Simulation summary

1. LaLi₂KSb₂ in #164: r2SCAN+rVV10 n-type DOS effective mass 2.3 m_e, conduction-band effective DOS at room temperature 9e+19 cm^-3, splitting between the lowest and second-lowest conduction bands 1.06 eV, hole effective mass 0.56 m_e, hole density-of-states effective mass 1.9 m_e, valence-band effective DOS at room temperature 6.7e+19 cm^-3
2. ordered Mg₀.₅Cd₀.₅Se in #123: LDA (VWN) D(E) averaged from about 0.2 eV below to about 0.2 eV above EF 0.171 states/eV per atom, average vF 3.519 10⁵ m/s
3. ZnIrRhFe in #216: r2SCAN meta-GGA unscreened free-electron (Drude) plasma energy 5.31 eV, position of the lowest plasmon resonance 19.82 eV, solar absorptance αs (opaque) 41 %, T_vis of a 10 nm film 12 %, mean imaginary dielectric constant ε₂ due to interband transitions at wavelengths of 800 to 2500 nm 16
4. Y₃CBr₅ in #2: HSE06 hybrid DFT theoretical VBM–CBM gap 0.88 eV
5. Ga₇Ca₁₂Ba₂ in #174: r2SCAN meta-GGA mean atomic volume 32.1 Å³ per atom
6. GaZr₄C₂Sb in #187: r2SCAN meta-GGA average Bader charge of Zr 1.64 e, average Bader charge of Ga -1.11 e, average Bader charge of C -2.21 e, average Bader charge of Sb -1.04 e
7. wurtzite BeO in #186: optB88-vdW orientation-averaged shear modulus G 159 GPa, effective isotropic Young modulus Y 383 GPa, isotropic Poisson's ratio 0.203, elastic stiffness coefficient c11 442 GPa, elastic stiffness coefficient c12 120 GPa, elastic stiffness coefficient c13 83.2 GPa; vs measured: shear modulus = 159.2 GPa, Young's modulus = 400 GPa (ceramic, hot pressed), Poisson's ratio = 0.26 (hexagonal, ceramic, 99.5% pure), C11 = 460.6 GPa (single crystal, 300 K), C12 = 126.5 GPa (wurtzite, single crystal, 298 K, adiabatic), C13 = 88.48 GPa (single crystal, 300 K)
8. EuBaI₂Br₂ in #13: r2SCAN+rVV10 total magnetic moment per atom 1.17 μB/atom
9. wurtzite AlSb, silicon-for-aluminum substitution (Si(Al)): r2SCAN+rVV10 with HSE06 band edges (+/0) level relative to the valence band maximum 1.29 eV, (+/0) level's depth below the conduction band minimum 0.35 eV, (0/−) level relative to the valence band maximum 1.31 eV, (0/−) level's depth below the conduction band minimum 0.32 eV
10. Ga₂InPt₈ in #12: r2SCAN meta-GGA Im ε_inter at ħω = 0.5 eV 81, Im ε_inter at ħω = 0.75 eV 58, Im ε_inter at ħω = 1 eV 45, Im ε_inter at ħω = 1.25 eV 37, Im ε_inter at ħω = 1.5 eV 31, Im ε_inter at ħω = 2 eV 21
11. Mo₂FeAgO₈ in #15: r2SCAN+U average Bader charge of Ag 0.78 e, average Bader charge of Fe 2.03 e, average Bader charge of Mo 2.78 e, average Bader charge of O -1.05 e
12. C₁₂H₁₁Cl₂HgNOS in #2: r2SCAN+rVV10 average Bader charge of Cl -0.49 e
13. MoLa₆O₁₂ in #148: r2SCAN shifted to the HSE06 gap long-wavelength index of refraction 2.11, high-frequency dielectric constant 4.45, refractive index at a wavelength of 589 nm 2.18, zero-frequency electronic birefringence Δn(0) 0.050, Δn at 589 nm 0.055, Abbe no. 20
14. tetragonal ZrO₂(001)/Ba₂ZrS₄(001): r2SCAN+rVV10 work of separation 0.833 J/m², minimum distance across the interface d_min 2.69 Å, interfacial dipole 1.77 eV
15. Ruddlesden–Popper Ti₂Gd₂O₅S₂: HSE06 hybrid DFT theoretical VBM–CBM gap 1.98 eV; vs measured: optical gap = 2.1 eV
16. Y₅Ge₄ in #62: GGA-PBEsol mass density 5.81 g/cm3, energy above the convex hull of competing phases 4 meV/atom, total DOS at the Fermi energy 0.54 per eV per atom